ordered CuIn0.5Al0.5O2 in P2/m, at 4.5 GPa by PBEsol => lattice constant a 5.349 Å, lattice constant b 3.018 Å, lattice constant c 5.940 Å, density 6.053 g/cm³, mean distance to the nearest neighbour 1.870 Å, shortest distance from O to its first shell of neighbours 1.817 Å
AuPd5 in C2/m, at 16 GPa by PBEsol => lattice constant a 8.976 Å, lattice constant b 2.703 Å, lattice constant c 7.640 Å, density 14.44 g/cm³, mean distance to the nearest neighbour 2.680 Å, mean distance from the Pd site to its 12 nearest neighbours 2.701 Å
Al2B4N5As in R3 by r2SCAN => lattice constant a 4.991 Å, lattice constant c 15.15 Å, density 3.692 g/cm³, mean distance to the nearest neighbour 1.641 Å
ordered Hf0.75Ti0.25TaSi in Amm2, (001) biaxial strain, ε = +1% by r2SCAN => lattice constant a 5.170 Å, lattice constant b 8.942 Å, lattice constant c 8.832 Å, density 11.55 g/cm³, mean distance to the nearest neighbour 2.628 Å, shortest distance from Ta to its first shell of neighbours 2.659 Å
Mo2Cr3Fe in R-3m, at 8 GPa by r2SCAN => lattice constant a 4.651 Å, lattice constant c 11.77 Å, density 9.117 g/cm³, mean distance to the nearest neighbour 2.470 Å, shortest distance from Cr to its first shell of neighbours 2.326 Å, longest distance from Cr to its first shell of neighbours 2.378 Å
K2B4O7 in P-1 by revTPSS => lattice constant a 6.530 Å, lattice constant b 9.731 Å, lattice constant c 10.476 Å, cell angle α 89.30 degrees, cell angle β 77.40 degrees, cell angle γ 78.86 degrees
Ba2GaSe4 in P2_1/c by vdW-DF3-opt2 => lattice constant a 13.212 Å, lattice constant b 6.429 Å, lattice constant c 20.523 Å, cell angle β 104.50 degrees; vs observed: a = 13.239, b = 6.431, c = 20.643 Å (single crystal, single-crystal X-ray diffraction, on the paper's own axes)
TaW3S2Se6 in P-6m2 by r2SCAN+D3(BJ) => lattice constant a 3.300 Å, lattice constant c 25.75 Å
HfZr11Al12 in Imm2 by r2SCAN => lattice constant a 8.546 Å, lattice constant b 10.08 Å, lattice constant c 10.90 Å
ordered In0.5Ga0.5S0.5Te0.5 in Ima2 by r2SCAN => lattice constant a 6.813 Å, lattice constant b 7.773 Å, lattice constant c 8.518 Å, density 5.068 g/cm³, mean distance to the nearest neighbour 2.742 Å
ordered ZrS0.2Se1.8 in P3m1, at 1.5 GPa by HSE06+D3 => lattice constant a 3.732 Å, lattice constant c 30.18 Å, density 5.468 g/cm³, mean distance to the nearest neighbour 2.655 Å, shortest distance from Se to its first shell of neighbours 2.669 Å, longest distance from Se to its first shell of neighbours 2.683 Å
Mg6RhAg in C2/m, Zn_Mg center (13-fold site), 1 in every 24 substituted by r2SCAN => lattice constant a 6.472 Å, lattice constant b 6.501 Å, lattice constant c 7.896 Å, mean distance from the doped site to its 13 nearest neighbours 2.984 Å, change in volume per atom -1.229 %
SrSnO3 in Pm-3m, at 10 GPa by r2SCAN => lattice constant a 3.989 Å, density 6.655 g/cm³, mean distance to the nearest neighbour 2.160 Å, mean distance from the Sn site to its 6 nearest neighbours 1.994 Å; vs observed: SrSnO3 (perovskite, Pnma) at ambient pressure: density = 6.434 g/cm³ (from unit-cell volume)
C4H8N3O4As in P1, at 2 GPa by r2SCAN+D3(BJ) => lattice constant a 4.533 Å, lattice constant c 6.534 Å, density 2.261 g/cm³, mean distance to the nearest neighbour 1.170 Å, shortest distance from As to its first shell of neighbours 1.489 Å, longest distance from As to its first shell of neighbours 1.726 Å
BaPdO3 in P6_3mc by r2SCAN => lattice constant a 5.720 Å, lattice constant c 5.325 Å, density 6.421 g/cm³, mean distance to the nearest neighbour 2.163 Å, shortest distance from O to its first shell of neighbours 2.007 Å, longest distance from O to its first shell of neighbours 2.020 Å
Ga2SnBi2 in I4/mmm, In substituting for Sn, 1 in 5 by PBEsol => lattice constant a 3.809 Å, lattice constant c 17.59 Å, mean distance from the doped site to its 8 nearest neighbours 3.297 Å, change in volume per atom -0.116 %
MoC in Cmcm, at 8 GPa by r2SCAN => lattice constant a 3.004 Å, lattice constant b 9.602 Å, lattice constant c 2.972 Å, density 8.366 g/cm³, mean distance to the nearest neighbour 2.118 Å, shortest distance from Mo to its first shell of neighbours 2.118 Å; vs observed: MoC (phase not stated) at ambient pressure: density = 9159 kg/m³
H2FePO5 in C2/c, Mn_Fe center, 1 in every 4 substituted by HSE06 (remark: not the ground state) => lattice constant a 6.708 Å, lattice constant b 7.768 Å, lattice constant c 7.450 Å, mean distance from the doped site to its 6 nearest neighbours 2.050 Å, change in volume per atom 0.589 %
Ca3Mg6Sb2PAs3 in P31m by HSE06 => lattice constant a 7.684 Å, lattice constant c 7.246 Å, density 3.430 g/cm³, mean distance to the nearest neighbour 2.740 Å
C14 ScOs2 by r2SCANh => lattice constant a 5.156 Å, lattice constant c 8.558 Å; vs observed: a = 5.188, c = 8.505 Å (MgZn2 type (C14))
CrB-type NiB by rVV10 => lattice constant a 2.972 Å, lattice constant b 7.383 Å, lattice constant c 2.985 Å; vs observed: a = 2.925, b = 7.396, c = 2.966 Å (diffraction, on the paper's own axes)
YCuSnS3 in Ama2 by r2SCAN => lattice constant a 10.28 Å, lattice constant b 12.85 Å, lattice constant c 3.998 Å, density 4.617 g/cm³, mean distance to the nearest neighbour 2.455 Å, mean distance from Y to its 6 nearest neighbours 2.744 Å
Sc6Ge2PS3 in P-1, Cl_S center (site 2 of 2), 1 in every 9 substituted by r2SCAN => lattice constant a 3.779 Å, lattice constant b 7.586 Å, lattice constant c 8.482 Å, mean distance from the doped site to its 6 nearest neighbours 2.798 Å, change in volume per atom 0.553 %
V4IrNi3 in R-3m, at 3 GPa by PBEsol => lattice constant a 4.091 Å, lattice constant c 20.04 Å, density 9.812 g/cm³, mean distance to the nearest neighbour 2.380 Å, shortest distance from Ir to its first shell of neighbours 2.600 Å, longest distance from Ir to its first shell of neighbours 2.720 Å
tetragonal scheelite BiVO4 in I41/a by r2SCANh => lattice constant a 5.106 Å, lattice constant c 11.599 Å; vs observed: a = 5.147, c = 11.722 Å (tetragonal scheelite type)
zinc-blende GaAs in F-43m, +2.4% uniaxial strain along [111] by r2SCAN => lattice constant a 5.698 Å, density 5.195 g/cm³, mean distance to the nearest neighbour 2.459 Å, shortest distance from As to its first shell of neighbours 2.459 Å, longest distance from As to its first shell of neighbours 2.492 Å, mean transverse strain -0.387 %; vs observed: unstrained GaAs (F-43m): a = 5.65 Å (300 K), density = 5.34 g/cm³ (single crystal)
BaPdZn2 in Cmcm by r2SCAN => lattice constant a 4.213 Å, lattice constant b 11.58 Å, lattice constant c 7.681 Å, density 6.640 g/cm³, mean distance to the nearest neighbour 2.716 Å, shortest distance between two atoms 2.592 Å
Li2PbGeSe4 in I-42m by PBEsol => lattice constant a 6.847 Å, lattice constant c 7.900 Å
perovskite YTiO3 in Pnma by BLYP => lattice constant a 5.744 Å, lattice constant b 7.777 Å, lattice constant c 5.390 Å; vs observed: a = 5.679 Å (293 K, diffraction, on the paper's own axes)
C11H24Cl6Ga2Te2 in P-1 by HSE06+D3 => lattice constant a 6.563 Å, lattice constant b 12.85 Å, lattice constant c 14.39 Å, density 2.110 g/cm³, mean distance to the nearest neighbour 1.349 Å; vs observed: a = 6.435, b = 13.119, c = 14.261 Å (100 K, X-ray diffraction, on the paper's own axes)
BiSbOS2 in P4/nmm, (001) biaxial strain, ε = -3% by r2SCAN+D3(BJ) => lattice constant a 3.774 Å, lattice constant c 14.02 Å, density 6.836 g/cm³, mean distance to the nearest neighbour 2.415 Å, shortest distance from O to its first shell of neighbours 2.296 Å, longest distance from O to its first shell of neighbours 2.296 Å
Ga2AlAs3 in Cmc21, Cmc21 order with 33% unlike pairs by HSE06 => lattice constant a 4.005 Å, lattice constant b 20.80 Å, lattice constant c 6.589 Å, density 4.735 g/cm³, mean distance to the nearest neighbour 2.454 Å